Calculated properties

r2SCAN run on Hf12Pb5B6Bi4 in P-62m (remark: the magnetic order is undecided) finished: max. atomic moment = 0.07 μB, μ_0M = 0.01 T, Fermi-level spin polarization magnitude = 14 %
r²SCAN+U+rVV10 run on lead manganite (PbMnO3) in Fd-3m finished: max. atomic moment = 2.60 μB, μ_0M = 0.52 T, Fermi-level spin polarization magnitude = 87 %, min(E_non-FM) − E_FM = 26.4 meV per magnetic atom
r²SCAN+U run on TlBa2FeO5 in C2/c finished: max. atomic moment = 3.65 μB, μ_0M = 0.00 T, min(E_non-FM) − E_FM = -160 meV per magnetic atom
r2SCAN run on LiRuO3 in R3c finished: max. atomic moment = 1.27 μB, μ_0M = 0.00 T, min(E_non-FM) − E_FM = -219 meV per magnetic atom
r2SCAN run on TiV2Mo in Immm finished: max. atomic moment = 0.65 μB, μ_0M = 0.00 T, Fermi-level spin polarization magnitude = 0.00 %, min(E_non-FM) − E_FM = -7 meV per magnetic atom
r2SCAN run on Ti16O31 in C2/m (remark: the magnetic order is undecided) finished: max. atomic moment = 0.30 μB, μ_0M = 0.02 T, Fermi-level spin polarization magnitude = 17 %, min(E_non-FM) − E_FM = -1 meV per magnetic atom
r²SCAN+U run on iron(II) oxide (FeO) in I4/mmm finished: max. atomic moment = 3.37 μB, μ_0M = 0.00 T, min(E_non-FM) − E_FM = -59.4 meV per magnetic atom; vs experimental value: FeO (Fm-3m): ordered moment 4.03 μB (for Fe, for the composition Fe₀.₉₉O, at 8 K, by neutron diffraction, on a powder)
r2SCAN run on Mn5Ga in Cmmm finished: max. atomic moment = 3.82 μB, min(E_non-FM) − E_FM = -146 meV per magnetic atom